First-principles data

Nb4Co2In5 (P2/m) / DFT-r2SCAN / energy above the hull (EAH): 65 meV/atom / E_coh per atom: 4.36 eV/atom / density of states at the Fermi level: 0.35 per eV per atom / unrenormalized Sommerfeld coefficient γ_0: 9.0 mJ/(mol K²) / density ρ: 8.61 g/cc
YSc3S4 (Pm-3m) / PET-OMAD-S (machine-learned potential) / mean linear expansion coefficient α at 300 K: 12.15 10⁻⁶/K / macroscopic Grüneisen parameter at 300 K: 1.836 / C_p(300 K): 182.96 J/(mol K) / standard entropy at 298.15 K: 211.44 J/(mol K)
Ca3Y5S8 (R-3m) / DFT-r2SCAN / energy above the hull (EAH): 17 meV/atom / E_coh per atom: 5.48 eV/atom / density of states at the Fermi level: 0.34 per eV per atom / unrenormalized Sommerfeld coefficient γ_0: 12.8 mJ/(mol K²) / density ρ: 3.94 g/cc
Ti3TaTl2C2 (P3m1) / PBEsol+DMFT / Sommerfeld coefficient: 8.912 mJ/(mol K²)
RhSe2 (Pnnm) / DFT-r2SCAN / energy above the hull (EAH): 66 meV/atom / E_coh per atom: 3.95 eV/atom / density of states at the Fermi level: 0.79 per eV per atom / unrenormalized Sommerfeld coefficient γ_0: 5.58 mJ/(mol K²) / density ρ: 7.49 g/cc [measured: RhSe2 (pyrite, Pa-3): density 8.03 g/cm³ (powder, experimental density)]
dhcp Pd (P6_3/mmc) / DFT (LDA) / lowest optical-branch frequency at the BZ center (negative for an imaginary mode): 56.29 cm^-1 / mean linear expansion coefficient α at 300 K: 9.740 10⁻⁶/K / macroscopic Grüneisen parameter at 300 K: 2.260 / C_p(300 K): 25.55 J/(mol K) / standard entropy at 298.15 K: 35.80 J/(mol K) [measured: Pd (Fm-3m): Grüneisen parameter 2.26, heat capacity 26 J/(mol K) (298.15 K, evaluated compilation), standard entropy 37 J/(mol K); Pd (fcc, Fm-3m): linear thermal expansion coefficient 12 10⁻⁶/K (295 K)]
Ti4IrCo (P4/mmm), (110) surface, 8.5 Å film / PBEsol+DMFT / Sommerfeld coefficient: 23.544 mJ/(mol K²)
Ti4Rh2Zn3 (C2/m) / DFT-r2SCAN / energy above the hull (EAH): 116 meV/atom / E_coh per atom: 4.21 eV/atom / density of states at the Fermi level: 0.56 per eV per atom / unrenormalized Sommerfeld coefficient γ_0: 11.79 mJ/(mol K²) / density ρ: 7.28 g/cc
Ti4NiZn (P4/mmm) / PBEsol+DMFT / Sommerfeld coefficient: 12.738 mJ/(mol K²)
Ag8Au4Bi (Pmm2) / DFT-r2SCAN / energy above the hull (EAH): 83 meV/atom / E_coh per atom: 2.97 eV/atom / density of states at the Fermi level: 0.27 per eV per atom / unrenormalized Sommerfeld coefficient γ_0: 8.3 mJ/(mol K²) / density ρ: 12.44 g/cc / ΔE_f with SOC: 0.025 eV/atom
TaP (P-6m2) / a learned potential, harmonic, at constant volume, on a structure that the potential relaxed and DFT didn't / harmonic heat capacity at 298 K by a learned potential: 43.0 J/(mol K)
Nb2PtS6 (C2/m) / r2SCAN+rVV10 / energy above the hull (EAH): 1 meV/atom / E_coh per atom: 5.22 eV/atom / density of states at the Fermi level: 0.13 per eV per atom / unrenormalized Sommerfeld coefficient γ_0: 2.70 mJ/(mol K²) / density ρ: 5.44 g/cc / ΔE_f with SOC: -0.980 eV/atom
CaCu2In5 (Immm) / DFT-r2SCAN / energy above the hull (EAH): 63 meV/atom / E_coh per atom: 2.94 eV/atom / density of states at the Fermi level: 0.26 per eV per atom / unrenormalized Sommerfeld coefficient γ_0: 4.88 mJ/(mol K²) / density ρ: 6.90 g/cc
AgAl3 (P2/c) / DFT-r2SCAN / energy above the hull (EAH): 50 meV/atom / E_coh per atom: 3.38 eV/atom / density of states at the Fermi level: 0.34 per eV per atom / unrenormalized Sommerfeld coefficient γ_0: 3.20 mJ/(mol K²) / density ρ: 4.79 g/cc
Ba3LaInSe6 (R-3c) / r2SCAN+rVV10 / S_vib(50 K): 76 J/(mol K) / S_vib(100 K): 201 J/(mol K) / S_vib(200 K): 371 J/(mol K) / S_vib(298 K): 476 J/(mol K) / S_vib(600 K): 666 J/(mol K) / S_vib(1000 K): 804 J/(mol K)
Y2CdGe2 (P4/mbm) / DFT-r2SCAN / S_vib(50 K): 22.0 J/(mol K) / S_vib(100 K): 70.0 J/(mol K) / S_vib(200 K): 142.5 J/(mol K) / S_vib(298 K): 189.5 J/(mol K) / S_vib(600 K): 274.5 J/(mol K) / S_vib(1000 K): 338.0 J/(mol K)
AgCuFeF6 (C2/c) / r2SCAN+U / isochoric molar heat capacity at 50 K: 52.2 J/(mol K) / isochoric molar heat capacity at 100 K: 106.2 J/(mol K) / isochoric molar heat capacity at 200 K: 167.4 J/(mol K) / isochoric molar heat capacity at 298 K: 193.5 J/(mol K) / isochoric molar heat capacity at 600 K: 216.0 J/(mol K) / isochoric molar heat capacity at 1000 K: 221.4 J/(mol K)
KCuSe (P6_3/mmc) / DFT-r2SCAN / isochoric molar heat capacity at 50 K: 30.9 J/(mol K) / isochoric molar heat capacity at 100 K: 56.4 J/(mol K) / isochoric molar heat capacity at 200 K: 69.3 J/(mol K) / isochoric molar heat capacity at 298 K: 72.3 J/(mol K) / isochoric molar heat capacity at 600 K: 74.1 J/(mol K) / isochoric molar heat capacity at 1000 K: 74.7 J/(mol K)
Ca2Au3Zn4Ga (P-4m2) / DFT-r2SCAN / energy above the hull (EAH): 41 meV/atom / E_coh per atom: 2.81 eV/atom / density of states at the Fermi level: 0.44 per eV per atom / unrenormalized Sommerfeld coefficient γ_0: 10.4 mJ/(mol K²) / density ρ: 8.48 g/cc / ΔE_f with SOC: -0.512 eV/atom
V2NH (R-3m) / r2SCAN+DMFT at 600 K with a fixed double counting / smaller of the magnetic-ion shares of the valence and conduction band edge states in DMFT, taken as 0 when no gap exists or a wide band sets it: 0.00 % / electronic heat capacity coefficient by DMFT: 5.24 mJ/(mol K²)
Rh3InC (Pm-3m) / DFT-r2SCAN / energy above the hull (EAH): 32 meV/atom / E_coh per atom: 5.47 eV/atom / density of states at the Fermi level: 0.17 per eV per atom / unrenormalized Sommerfeld coefficient γ_0: 2.05 mJ/(mol K²) / density ρ: 10.63 g/cc
FeNi2Te4 (C2/m) / PBEsol+DMFT / Sommerfeld coefficient: 20.090 mJ/(mol K²)
a-Si36.6Ca2.8O29.7N30.9 / r2SCAN+rVV10 (remark: a learned potential made the glass) / lattice vibrational entropy at 300 K: 1.44 k_B per atom / zero-point energy: 106 meV/atom
Zn2SiO4-III (Pnma) / DFT-r2SCAN / S_vib(50 K): 9.1 J/(mol K) / S_vib(100 K): 33.6 J/(mol K) / S_vib(200 K): 84.7 J/(mol K) / S_vib(298 K): 128.1 J/(mol K) / S_vib(600 K): 226.8 J/(mol K) / S_vib(1000 K): 310.1 J/(mol K) [measured: Zn2SiO4 (hexagonal, R-3): standard entropy 131.4 J/(mol K) (298 K)]
YRe4Si2 (P4_2/mnm) / DFT-r2SCAN / energy above the hull (EAH): 0.0 meV/atom / E_coh per atom: 6.75 eV/atom / density of states at the Fermi level: 0.49 per eV per atom / unrenormalized Sommerfeld coefficient γ_0: 8.05 mJ/(mol K²) / density ρ: 13.23 g/cc / ΔE_f with SOC: -0.500 eV/atom
Hf4W2Al3C3 (C2/c) / DFT-r2SCAN / energy above the hull (EAH): 92 meV/atom / E_coh per atom: 6.85 eV/atom / density of states at the Fermi level: 0.29 per eV per atom / unrenormalized Sommerfeld coefficient γ_0: 8.3 mJ/(mol K²) / density ρ: 11.07 g/cc / ΔE_f with SOC: -0.603 eV/atom
Sc2HfPt3 (Immm) / DFT-r2SCAN / energy above the hull (EAH): 9 meV/atom / E_coh per atom: 6.52 eV/atom / density of states at the Fermi level: 0.51 per eV per atom / unrenormalized Sommerfeld coefficient γ_0: 7.20 mJ/(mol K²) / density ρ: 12.71 g/cc / ΔE_f with SOC: -1.263 eV/atom
RuSbTe (Pmn2_1) / DFT-r2SCAN / energy above the hull (EAH): 92 meV/atom / E_coh per atom: 3.99 eV/atom / density of states at the Fermi level: 0.48 per eV per atom / unrenormalized Sommerfeld coefficient γ_0: 3.36 mJ/(mol K²) / density ρ: 8.58 g/cc / ΔE_f with SOC: -0.281 eV/atom [measured: RuSbTe (arsenopyrite type, P21/c): density 8.87 g/cm³ (298 K, X-ray density)]
FeBrF3 (P2_1) / r2SCAN+U+rVV10 / energy above the hull (EAH): 180 meV/atom / density of states at the Fermi level: 0.15 per eV per atom / unrenormalized Sommerfeld coefficient γ_0: 1.75 mJ/(mol K²) / density ρ: 3.85 g/cc
BaZn2(AsO4)2 (R-3) / DFT-r2SCAN / S_vib(50 K): 26 J/(mol K) / S_vib(100 K): 84 J/(mol K) / S_vib(200 K): 195 J/(mol K) / S_vib(298 K): 285 J/(mol K) / S_vib(600 K): 478 J/(mol K) / S_vib(1000 K): 634 J/(mol K)
MnAg2Au (I-4m2) / DFT-r2SCAN / energy above the hull (EAH): 77 meV/atom / E_coh per atom: 3.19 eV/atom / density of states at the Fermi level: 0.33 per eV per atom / unrenormalized Sommerfeld coefficient γ_0: 3.12 mJ/(mol K²) / density ρ: 11.46 g/cc / ΔE_f with SOC: -0.101 eV/atom
Y3Pt4In4 (Immm) / DFT-r2SCAN / energy above the hull (EAH): 60 meV/atom / E_coh per atom: 5.05 eV/atom / density of states at the Fermi level: 0.52 per eV per atom / unrenormalized Sommerfeld coefficient γ_0: 13.6 mJ/(mol K²) / density ρ: 10.48 g/cc / ΔE_f with SOC: -0.967 eV/atom